{"formula": "AlPSe3S", "sg": "P1", "xc": "r²SCAN and r²SCAN+rVV10", "static k value": 8.1}
{"formula": "Ba2LaAlS5", "sg": "Cmc2_1, No. 36", "xc": "r²SCAN and r²SCAN+rVV10", "static k value": 11.6}
{"formula": "monoclinic GeP", "sg": "C2/m", "xc": "r²SCAN and r²SCAN+rVV10", "static k value": 12.2}
{"formula": "In2TiO5 (indium titanate)", "sg": "Pnma, No. 62", "xc": "r2SCAN meta-GGA", "static k value": 22.9}
{"formula": "BaSrMo2O8", "sg": "I-4m2, No. 119", "xc": "LDA+U", "static k value": 7.4, "lab value": "BaSrMo2O8 (alloy, I41/a): static permittivity = 10.58 (95% dense, 295 K, dielectric measurement at 5 MHz)"}
{"formula": "Rb2InBiI6", "sg": "R-3, No. 148", "xc": "GGA-PBEsol", "remark": "doubtful", "static k value": 19.0}
{"formula": "BaAgAuSiTe4", "sg": "C2, No. 5", "xc": "r²SCAN and r²SCAN+rVV10", "static k value": 16.9}
{"formula": "BaLaNiNbO6", "sg": "P1", "xc": "r²SCAN+U and HSE06", "static k value": 31.5}